Calculations on SrPtAs2O8 in C2/m with PBEsol yield an isotropic aggregate VS of 2.410 km s⁻¹ and a ΘD (elastic) of 334.8 K.

With r2SCAN+U, we obtain for CoMnO3 (cobalt manganese oxide) in R-3, no. 148 (at T = 300 K) a phonon frequency below which 50% of the heat is carried for a grain size of 100 nm of 119 1/cm and a phonon frequency below which 90% of the heat is carried for a grain size of 100 nm of 260 1/cm.

Calculations on La4Ti3O12 (lanthanum titanium oxide) in R-3, no. 148 with an optimally tuned hybrid with spin-orbit coupling yield a calculated bandgap energy of 4.81 eV. Experiment gives La4Ti3O12 (R-3) a band gap of 3.95 eV (powder, diffuse reflectance onset).

With r2SCAN+SOC, we obtain for WRu in Cmmm a volume per atom of 14.8 Å^3/atom.

With r2SCAN+rVV10, we obtain for Cs2HgCl4 (cesium mercury chloride) in Pnma, no. 62 a calculated smallest direct gap of 3.34 eV and a calculated band gap in the presence of spin-orbit coupling of 3.33 eV.

With r2SCAN, we obtain for CaZn2Al6 in P4/mmm a plasma frequency of 6.96 eV, an rms band velocity at the Fermi level of 9.11 ×10⁵ m/s, a λ × ρ0 of 9.86 ×10⁻¹⁶ Ω m², a minimum plasma frequency of 4.31 eV, a maximum plasma frequency of 7.95 eV and a ρλ along the most favorable axis of 7.68 ×10⁻¹⁶ Ω m².

Calculations on a (001)-oriented surface of anglesite (PbSO4) in Pnma, no. 62 (terminated by 2 O, with S beneath, from the bulk band edges) with r2SCAN yield a CBM depth below vacuum of 2.76 eV.

Calculations on Sr6Co5O15 (strontium cobalt oxide) in C2, no. 5 (at T = 600 K) with r2SCAN+U yield a lattice thermal conductivity along the a axis within a single 100 nm grain of 2.4 W/(m·K), an intragranular κ_lat along the b axis (grain size 100 nm) of 1.1 W/(m·K) and a lattice thermal conductivity κL of an individual 100 nm crystallite along the c axis of 1.8 W/(m·K).